Computed values

Crystal & Symmetry & Case & Functional & Remark & Volume [Å³ per atom] & measured \\
\hline
intermetallic MoAu2Cu & P4/mmm, No. 123 & - & PET-OMat-S (machine-learned potential) & - & 15.7 & - \\
indium zirconium tantalum oxide (InZrTaO6) & P-31c, No. 163 & - & DFT-r2SCAN & - & 12.4 & - \\
aluminum thiophosphate (AlPS4) & I222, No. 23 & - & PET-OMAD-S+D3(BJ) (machine-learned potential) & doubtful: it relaxed to a cell whose proportions differ from the given one's by over 8% & 21.8 & AlPS4 (P222): volume = 23.99 Å³/atom (diffraction) \\
intermetallic CaCu5In & R-3m, No. 166 & - & DFT-r2SCAN & - & 15.5 & - \\
Br1 Ca4 Cl3 O4 & Cm, No. 8 & - & MACE-MPA-0+D3(BJ) (machine-learned potential) & - & 20.1 & - \\
intermetallic SrAuAl3 & I4mm, No. 107 & - & DFT (LDA) & - & 20.5 & - \\
InWN3 & Pna21 & - & DFT-r2SCAN & - & 13.0 & - \\
calcium iridium gallium phosphide (Ca2Ir4GaP3) & P-4m2, No. 115 & - & DFT-r2SCAN & - & 16.4 & - \\
intermetallic Rh2Pt7 & Fmmm, No. 69 & - & DFT-HSE06 & - & 14.8 & - \\
intermetallic W10AgAu & C2/m, No. 12 & - & MACE-MPA-0 (machine-learned potential) & - & 16.1 & - \\
HfScIr2 & Fm-3m & - & r²SCAN+rVV10 & - & 16.9 & - \\
WC & F-43m & - & rSCAN & - & 12.8 & WC (P-6m2): volume = 10.32 Å³/atom (diffraction) \\
In3Ga3NP4As & P1 & -0.75% biaxial strain in the (010) plane & DFT-PBEsol & - & 21.0 & - \\
intermetallic Hf2Pt3Cu3 & Pmmm, No. 47 & at 6 GPa & PET-OMAD-S (machine-learned potential) & - & 14.5 & - \\
ZrNi2Si2 & I4/mmm & - & DFT-HSE06 & - & 13.5 & volume = 13.61 Å³/atom (diffraction) \\
intermetallic RuAl2 & I4/mmm, No. 139 & - & DFT-r2SCAN & - & 13.7 & - \\